DFT results

Within r²SCAN+rVV10, CaSc4Sb5 (space group Immm) is found to have a states at the Fermi level of 0.22 per eV per atom.

Within r²SCAN, PdNiYGe2 (space group I-4m2, No. 119) is found to have a volume of 17.1 Å³ per atom.

Mn3WO6 (space group R-3) (-1.5% uniaxial strain along [11-20]) was studied in Hartree-Fock (remark: not the ground state), where its largest spin moment on one atom equals 4.729 μB. As measured, unstrained Mn3WO6 (Ni3TeO6-type, R3) has an ordered moment of 4.4 μB (for Mn, 5 K, neutron powder diffraction).

Within HSE06, AuCu2F6 (space group P-1, No. 2) is found to have a calculated least direct gap of 0.75 eV.

Within HSE03, Cd2ZnTi (space group P4/mmm, No. 123) (remark: without LO-TO splitting) is found to have a highest zone-center phonon frequency of 225 cm⁻¹.

half-Heusler BiNiDy was studied in r²SCAN, where its largest Pockels coefficient equals 8.87 pm/V, its largest n3r equals 782 pm/V, its largest n3r over the permittivity along the field equals 34.5 pm/V and its refractive index equals 4.449.

Within r²SCAN+rVV10, tetragonal Cu2HgGeS4(110) on cubic CdSe(110) is found to have a work of separation of 0.745 J/m², a shortest distance across of 2.31 Å and an interface dipole of 0.441 eV.

Within r²SCAN, InMg2SbN4 (space group Pmn2_1, No. 31) is found to have a net magnetic moment of 0.00 μB per atom.

AlCu3 (space group R-3m, No. 166) was studied in r²SCAN, where its elastic constant (C11) equals 266 GPa, its elastic constant (C12) equals 110 GPa, its elastic constant (C13) equals 67.8 GPa, its elastic constant (C33) equals 293 GPa, its elastic constant (C44) equals 42.7 GPa and its elastic constant (C14) equals -58.3 GPa.

Al3RhCo2Hf3 (space group P-62m, No. 189) was studied in r²SCAN, where its sizes of spin moments (with spin-orbit coupling, Co) equals 1.00 μB.

Within r²SCAN with HSE06 band edges, magnesium on the gallium site in BaGaBO3F2 (space group P6_3/m, No. 176) (remark: further charges may be stable) is found to have a zero phonon line (electron capture at charge 0) of 5.08 eV, a relaxation energy (electron capture at charge 0) of 1.51 eV, a mean phonon energy (electron capture at charge 0) of 83 meV, a lower bound on the Huang Rhys factor (electron capture at charge 0) of 18.3, a classical barrier to nonradiative capture (electron capture at charge 0) of 2.11 eV and an emission peak if radiative (electron capture at charge 0) of 3.57 eV.

Germanium on the antimony site (3-fold site) in BaSb3 (space group C2/m, No. 12) (sublattice concentration 1/24) was studied in LDA, where its density of states within about 0.4 eV of the Fermi level equals 0.198 states/eV per atom.

The (110) surface of Ba2SrMg (space group P4/mmm) (15.3 Å film) was studied in HSE06 (remark: doubtful: the differences between the cells may be largely numerical noise or rounding), where its work function equals 2.52 eV.

Within r²SCAN+U, ZnMnGeO4 (space group Pnma) is found to have a Neel temperature of 36 K, a mean field temperature of 53 K, a Curie Weiss temperature of -60 K, a magnon bandwidth of 5.8 meV, a fastest magnon speed of 2.4 km/s and a slowest magnon speed of 1.8 km/s.

Within r²SCAN+rVV10 shifted to the HSE06 gap, Cs3TlZn2Br8 (space group P-3m1) is found to have a refractive index at 589 nm (across c) of 1.83 and a refractive index at 589 nm (along c) of 1.90.

cubic LiZn(100) on scheelite-type HfGeO4(001) was studied in r²SCAN+rVV10, where its shortest distance across equals 1.85 Å and its interface dipole equals -0.52 eV.

Ba2BiPaO6 (space group Fm-3m) was studied in r²SCAN shifted to the HSE06 gap, where its onset of direct absorption at 10 per μm equals 4.78 eV, its direct absorption at 589 nm equals 0.00 per μm and its efficiency of an ideal solar cell 0.5 μm thick by direct absorption equals 0.0 %.

Within HSE06+BSE, SeO3 (space group Cmcm, No. 63) is found to have a binding energy of the lowest direct exciton of 3.477 eV.

Within HSE06, nitrogen on the sulfur site in PdCuSbS3 (space group P2_12_12_1, No. 19) (Wyckoff site 4a, x = 0.22, y = 0.13, z = 0.91) is found to have a transition level above valence band (0/-1) of 0.03 eV and a transition level below conduction band (0/-1) of 1.32 eV.

Within r²SCAN, Zn2Au4CuSc (space group R-3m, No. 166) is found to have a plasma frequency of 5.67 eV, a rms Fermi velocity of 8.02 ×10⁵ m/s, a resistivity times mean free path of 12.8 ×10⁻¹⁶ Ω m², a lowest plasma frequency of 4.21 eV, a highest plasma frequency of 6.27 eV and a resistivity times mean free path along best axis of 10.5 ×10⁻¹⁶ Ω m².

Within r²SCAN, ZnCu6Rh (space group P-6m2, No. 187) is found to have a states at the Fermi level of 0.42 per eV per atom.

Within r²SCAN, Cu5Sb (space group Cmmm) is found to have an interband ε2 (3 eV) of 12 and an interband ε2 (5 eV) of 7.3.

Within SevenNet-0 (machine-learned potential), SnGe6Si (space group I-4, No. 82) (ε_biax = +2% in the (001) plane) is found to have a lowest optical phonon at the zone centre (negative if imaginary) of 62.49 cm⁻¹.

A native sulfur interstitial in MgS (space group F-43m, No. 216) was studied in DD-RSH-CAM, where its transition level above valence band (+3/+2) equals 0.24 eV, its transition level below conduction band (+3/+2) equals 5.36 eV, its transition level above valence band (+2/0) equals 1.56 eV, its transition level below conduction band (+2/0) equals 4.04 eV, its transition level above valence band (0/-2) equals 4.61 eV and its transition level below conduction band (0/-2) equals 0.99 eV.

Within r²SCAN, YAgGeTe3 (space group R3m) is found to have a net magnetic moment of 0.00 μB per atom.

Within r²SCAN+rVV10 with HSE06 band edges, Fm-3m SrO(100) on I4/mmm Ca4Sb2O(001) is found to have a valence offset (film less substrate) of -3.49 eV and a conduction offset (film less substrate) of -0.0784 eV.

Within r²SCAN, the (001) face of Pd5Ge (space group C2/m, No. 12) (Pd termination above Ge) is found to have a work function of 4.66 eV.

The tellurium vacancy in Sc6TeO12 (space group R-3, No. 148) was studied in r²SCAN with HSE06 band edges (remark: further charges may be stable), where its transition level above valence band (-2/-5) equals 2.72 eV, its transition level below conduction band (-2/-5) equals 2.68 eV, its transition level above valence band (-5/-6) equals 2.89 eV and its transition level below conduction band (-5/-6) equals 2.51 eV.

Within r²SCAN, PdIrLa3 (space group C2/m, No. 12) is found to have a nearest neighbours (La–Ir) of 2.83 Å and a nearest neighbours (La–Pd) of 2.97 Å.

Within r²SCAN with HSE06 band edges, the oxygen vacancy in CrMgO4 (space group Cmcm, No. 63) (8f site, fractional coordinates 0, 0.25, 0.04) (remark: further charges may be stable) is found to have a transition level above valence band (+2/+1) of 1.71 eV, a transition level below conduction band (+2/+1) of 2.08 eV, a transition level above valence band (+1/0) of 2.78 eV and a transition level below conduction band (+1/0) of 1.00 eV.

Iodine on the selenium site in BaAsSe3 (space group P2_1/c, No. 14) (4e (0.36, 0.5, 0.27), under optimal growth conditions for forming this defect) was studied in r²SCAN+rVV10 with HSE06 band edges, where its formation energy with Fermi level in mid gap equals 1.60 eV.

Within HSE06, CaGeTe2 (space group Pm, No. 6) is found to have a calculated least direct gap of 1.39 eV.